First-principles data

FeNpO₄ in P2₁/c, no. 14 | r2SCAN+U | cell volume per atom 12.9 A^3/atom
Cu3SbSe3 in Pnma | r2SCAN-L | cell volume per atom 21.1 A^3/atom; vs experiment: volume 20.70 Å³/atom (diffraction)
Sc2AgGa9 in P4/mmm | r2SCAN | cell volume per atom 17.1 A^3/atom
Cu₂Ag in Fd3̄m, no. 227 | rMS-RPBEl | cell volume per atom 13.6 A^3/atom
Ca₄MgTe₅ in R3̄m, no. 166, 3 GPa | PBEsol | cell volume per atom 28.3 A^3/atom
Pt₇Sb in Fm3̄m, no. 225 | r2SCAN | cell volume per atom 15.9 A^3/atom
ordered InP₀.₄As₀.₄Sb₀.₂ in Cm, no. 8 | r2SCAN | cell volume per atom 28.6 A^3/atom
Ba₃InGe in C2/m, no. 12 | r2SCAN | cell volume per atom 40.2 A^3/atom
Pb4CdTe5 in I4/mmm | PET-OMAD-S (machine-learned potential) | cell volume per atom 32.2 A^3/atom
BaSnSb₂S₆ in P6₃/mmc, no. 194 | r2SCAN | cell volume per atom 27.8 A^3/atom
chalcopyrite CdSiAs₂ | HSE06+D3 | cell volume per atom 23.0 A^3/atom
TlHTe in P1̄, no. 2 | r2SCAN+D3(BJ) | cell volume per atom 29.9 A^3/atom
Sm₃SbO₇ in Cmcm, no. 63 | r2SCAN | cell volume per atom 14.0 A^3/atom
Ti₅Si₃N in P6₃/mcm, no. 193 | r2SCAN | cell volume per atom 13.6 A^3/atom
Mo5B3 in I4/mcm | r2SCAN | cell volume per atom 11.7 A^3/atom
Pd₂CoIn in P4/mmm, no. 123 | r2SCAN+rVV10 | cell volume per atom 15.2 A^3/atom